First-principles data

* BaCr$_{2}$FeO$_{8}$ [#12]: r2SCAN+U energy separation between the spin-up and spin-down valence band maxima 1.40 eV, opposite-spin CBM relative to the overall CBM 0.32 eV
* Sr6TeSe3S2 [C2/m]: r2SCAN+rVV10 EFG V$_{zz}$ (Te) 2.92 ×10²¹ V/m², quadrupole asymmetry parameter for tellurium 0.42, EFG V$_{zz}$ (S) -0.38 ×10²¹ V/m², quadrupole asymmetry parameter for sulfur 0.83, absolute value of eQV_zz/h at the sulfur nucleus 0.646 MHz, highest S NQR frequency 0.358 MHz
* Cl$_{2}$Cs$_{2}$F$_{4}$Os [#69], Os-189 Mossbauer data: r2SCAN+rVV10 δ(Os) relative to the ¹⁸⁹Ir source 1.13 mm/s
* Hf$_{4}$N$_{4}$Sc [#87]: r2SCAN DOS(E$_{F}$) (with SOC) 0.31 per eV per atom, cohesive energy including spin-orbit coupling 7.00 eV per atom
* Os3Sb on amorphous HfO2: r2SCAN with HSE06 band edges (remark: a learned potential made the glass; doubtful) Φ$_{Bp}$ 3.037 eV
* P$\bar{3}$m1 PtTe$_{2}$(0001)/P$\bar{4}$m2 AlInAs$_{2}$(100) [zincblende (110)] interface: r2SCAN+rVV10 shortest distance across the interface 2.73 Å, interfacial dipole energy -0.130 eV
* GeO$_{4}$Zr [#109], on the lattice of ZrPbO4: MACE-MPA-0 (machine-learned potential) (remark: without LO-TO splitting) highest optical phonon frequency at Γ 593 1/cm [measured: unstrained GeO4Zr (I41/a): highest zone-centre phonon 802 cm⁻¹ (powder, Raman spectroscopy)]
* Mg2AlSbO6 [R3]: r2SCAN stiffness coefficient c$_{15}$ 14.4 GPa